Simulation summary

Calculations on Si(NH$_3$)H$_2$I$_2$ in #31 with PBE+D3 yield a density of 2.86 g/cm³.

With r2SCAN with independent particles and HSE06's gap, at long wavelengths, we obtain for Ca$_2$Hg$_3$Zn$_2$F$_{10}$ in #2 a long-wave birefringence by independent particles of 0.448 and a long-wave refractive index by independent particles of 1.88.

With PET-OMAD-S (machine-learned potential), we obtain for lonsdaleite germanium (pressure: 3 GPa) a volume of 21.9 Å³/atom. Experimentally, Ge (Fd-3m) at ambient pressure has a volume of 22.64 Å³/atom (298 K, diffraction).

With r²SCAN, we obtain for Lu$_3$BC in #221 a bulk modulus of 99 GPa.

Calculations on Mg2ZnN2 in C2/c with r²SCAN yield a density of 4.06 g/cm³, an energy above competing phases of 30 meV/atom and a cohesive energy of 3.49 eV/atom.

With PBEsol on HSE06 bands + spin-orbit coupling, we obtain for SrGaGeH in #156 (biaxially strained by +1% in the (0001) plane) an electron mobility at 300 K (mean over directions) of 207.3 cm²/(V s), an electron mobility at 300 K (in the strained plane, on average) of 283.1 cm²/(V s), an electron mobility at 300 K (normal to the strained plane) of 55.69 cm²/(V s), a hole mobility at 300 K (mean over directions) of 378.6 cm²/(V s), a hole mobility at 300 K (in the strained plane, on average) of 429.0 cm²/(V s) and a hole mobility at 300 K (normal to the strained plane) of 277.9 cm²/(V s).

Calculations on NaSbSe$_2$ in #166 with r2SCAN+rVV10 yield a net magnetic moment of 0.00 μB/atom.

Calculations on cesium chromium tribromide (CsCrBr$_3$) in #15 with r2SCAN+U yield a net magnetic moment of 0.00 μB/atom.